DFT results

[optB88-vdW] PtZn3 in P-6m2: V/N = 15.2 Å³ per atom
[DFT-r2SCAN] IrGe in Pnma: EPC constant λ = 0.82, partial λ of the lowest three phonon branches relative to λ_tot = 45 %, Tc = 4.1 K, Tc^aniso = 4.6 K, critical temperature Tc estimated with McMillan's equation = 4.5 K, Allen–Dynes Tc = 4.7 K; vs experiment: electron–phonon coupling constant 0.78 (polycrystal, by McMillan's formula, McMillan formula from measured Tc and calorimetric Debye temperature), superconducting temperature 4.7 K (B13, MnP type)
[DFT-r2SCAN] Y4Mg5Sn6 in Cmc21, orthorhombic: density of states at the Fermi level with spin-orbit coupling = 0.10 per eV per atom
[r²SCAN + SOC] TiCo6As4 in P-6m2: MAE/V = -0.37 MJ/m³, magneto-crystalline anisotropy energy E_MCA = -0.046 meV per magnetic atom, spin magnetization = 0.41 T
[DFT-r2SCAN] Ni8Zn36Ga5 in P-43m: Ni 3d projected DOS at the Fermi level (states/eV per Ni atom) = 0.14, Zn 3d projected DOS at the Fermi level (states/eV per Zn atom) = 0.003, Ga 4s projected DOS at the Fermi level (states/eV per Ga atom) = 0.038, Ga 4p projected DOS at the Fermi level (states/eV per Ga atom) = 0.14
[DFT-r2SCAN] HfZrGa in Fmmm, orthorhombic, T/K = 300: phonon frequency at which cumulative κ_lat reaches 50% of the total = 66 cm⁻¹, phonon frequency at which cumulative κ_lat reaches 90% of the total = 138 cm⁻¹
[DFT-r2SCAN] KTi2SbO6 in C2/c, monoclinic: energy above the convex hull = 76 meV/atom, energy of cohesion = 5.61 eV/atom, density = 3.56 g/cm³, formation enthalpy with spin-orbit coupling = -2.621 eV/atom
[DFT-r2SCAN] Zr2Se in C2/m: volume-normalised absorption cross-section of a small spherical particle in water over 400–700 nm = 19 μm²/μm³, volume-normalised absorption cross-section of a small spherical particle in water over 700–1350 nm = 6.3 μm²/μm³
[DFT-r2SCAN] Li5TaO5 in C2/m, monoclinic, T/K = 300: phonon frequency below which 50% of the heat is carried for a grain size of 100 nm = 95 cm⁻¹, phonon frequency below which 90% of the heat is carried for a grain size of 100 nm = 335 cm⁻¹
[DFT-r2SCAN] Ba3CrN3 in P63/m, hexagonal: perceptual lightness L* = 58, CIE 1976 a* coordinate = -5, b* = 8, metric chroma C*ab = 9
[DFT-r2SCAN] SrMg6Ni6 in Immm, orthorhombic: electric field gradient Vzz at Sr = -0.50 ×10²¹ V/m², asymmetry parameter of the electric field gradient at Sr = 0.83, Sr NQCC (absolute value) = 3.67 MHz, highest-frequency Sr NQR line = 0.577 MHz
[DFT-r2SCAN] Ca2Mg(BO3)2 in C2/m, monoclinic: αe = 3.78, polaron binding energy for electrons = 247 meV, m*_pol (electron) = 2.3 m0, hole Fröhlich parameter αh = 5.52, mean longitudinal optical phonon energy = 62 meV
[DFT-r2SCAN] ZrPtZnIn in Imm2, orthorhombic: V/N = 17.9 Å³ per atom
[rev-vdW-DF2] O'3-sodium nickel oxide: rigidity modulus μ of the isotropic aggregate = 68.7 GPa, isotropic Young's modulus = 173 GPa, aggregate Poisson's ratio = 0.257, c11 = 170 GPa, c12 = 92.7 GPa, c13 = 60.8 GPa
[DFT-HSE06] Sc6RuGa2 in P-62m, hexagonal, (10-10) surface plane, thickness t = 13.2 Å: work function Φ = 3.24 eV
[DFT-r2SCAN] PdPtAuBi in F-43m, cubic: real permittivity ε′ at 633 nm = 3.1, imaginary part of the dielectric function at 633 nm = 27